Calculated properties

r2SCAN meta-GGA predicts that the (201) surface of tetragonal Ti3WO [P4/mmm] has a specific surface energy of 2.41 J m⁻².

r2SCAN meta-GGA predicts that La6Pt13Ga4 [Im-3m] has a B0 of 139 GPa.

r2SCAN meta-GGA predicts that trigonal CsTa3O6(SeO3)2 [P-3m1] has a distance to the convex hull of 0.0 meV atom⁻¹, an energy of cohesion of 5.86 eV atom⁻¹, a density of 5.99 g/cm^3 and a formation energy with SOC of -2.317 eV atom⁻¹.

r2SCAN meta-GGA predicts that rhombohedral Ga2O3 [R3m] has a G-modulus of 82.0 GPa, an elastic modulus of 218 GPa, a Poisson ratio of 0.33, a density of 6.11 g/cm^3, an incompressibility K of 213 GPa and a universal anisotropy of 0.97. In experiments on Ga2O3 (C2/m), the Poisson's ratio is 0.31 (single crystal, resonant ultrasound spectroscopy). In experiments on Ga2O3 (α, R-3c), the density is 6.44 g/cm³ (X-ray density). In experiments on Ga2O3 (β, C2/m), the shear modulus is 88 GPa (298 K, Voigt average of measured single-crystal stiffnesses), the Young's modulus is 228 GPa (298 K, Voigt average of measured single-crystal stiffnesses) and the bulk modulus is 202 GPa.

r2SCAN meta-GGA gives In2CN2O2 [P-3m1] a Hill shear modulus of 21.27 GPa, a Young's modulus (Voigt–Reuss–Hill average) of 60.89 GPa, an elastic stiffness constant C11 of 186.2 GPa, an elastic stiffness constant C12 of 132.7 GPa and an elastic stiffness constant C13 of 115.2 GPa.

r2SCAN meta-GGA gives tetragonal CaPdAuGe2 [I-4m2] a bare intraband plasma frequency ħω_p of 5.55 eV, a lowest unscreened intraband plasma energy over electric-field directions of 5.15 eV, a lowest volume plasmon energy Ep of 13.89 eV, a −ε′/ε″ (633 nm) of 0.25, a fraction of incident sunlight absorbed by an opaque specimen of 41 % and a T_lum (film thickness 10 nm) of 45 %.

r2SCAN meta-GGA gives rhombohedral SrAu2Zn [R-3m] a density of electronic states at εF of 0.36 per eV per atom.

r2SCAN+rVV10 gives C9H7ClF3NO4S [P-1] a K/μ of 2.41, a longitudinal wave velocity of 3.20 km s⁻¹, a shear wave velocity of 1.65 km s⁻¹, a mean sound speed of 1.85 km s⁻¹, a Debye characteristic temperature of 249 K and a minimum phonon thermal conductivity of 0.74 W/m-K.

r2SCAN meta-GGA gives the (331) surface of MgIrSb [F-43m] a specific surface energy of 1.05 J m⁻².

SevenNet-l3i5+D3(BJ) (machine-learned potential) gives cubic Hg4STe3 [P-43m] (ε_biax = +1.5% in the (001) plane) a volume of 33.0 A^3/atom.

r2SCAN+U+rVV10 predicts that monoclinic CuOsBr6 [C2/m] has a closest Cu–Br contact distance of 2.42 angstrom and a closest Os–Br contact distance of 2.42 angstrom.

r2SCAN meta-GGA gives Zr2Pd2Sn [P4/mbm] a C11 of 206 GPa, a C12 of 110 GPa, a C13 of 121 GPa, a C33 of 173 GPa, a C44 of 57.0 GPa and a C66 of 57.1 GPa.

r2SCAN with HSE06 band edges gives a nitrogen dopant on an oxygen site in polar orthorhombic HfO2 [Pca2_1] (4a (0.13, 0.43, 0.36)) (remark: further charges may be stable) a no. of unpaired e⁻ (charge +3) of 0.00, a no. of unpaired e⁻ (charge +2) of 1, a no. of unpaired e⁻ (charge 0) of 1 and a no. of unpaired e⁻ (charge -1) of 0.00.

r2SCAN and HSE06 predicts that trigonal SrRuTaO6 [P312] has a band center of the strongest IR absorption of 418 cm^-1, a highest infrared intensity among the vibrational modes of 6498 km/mol, an infrared intensity sum of 10755 km/mol and a maximum polar-mode LO frequency ωLO of 723 cm^-1.

r2SCAN meta-GGA predicts that Sc6Au5Ga [Cmmm] has an enthalpy of formation of -0.83 eV atom⁻¹.

r2SCAN meta-GGA predicts that hexagonal MgAl2 [P6_3/mmc] has an imaginary part of the dielectric constant due to interband transitions at 0.5 eV of 214, an imaginary part of the dielectric constant due to interband transitions at 0.75 eV of 150, an imaginary part of the dielectric constant due to interband transitions at 1 eV of 95, an imaginary part of the dielectric constant due to interband transitions at 1.25 eV of 68, an imaginary part of the dielectric constant due to interband transitions at 1.5 eV of 42 and an imaginary part of the dielectric constant due to interband transitions at 2 eV of 22.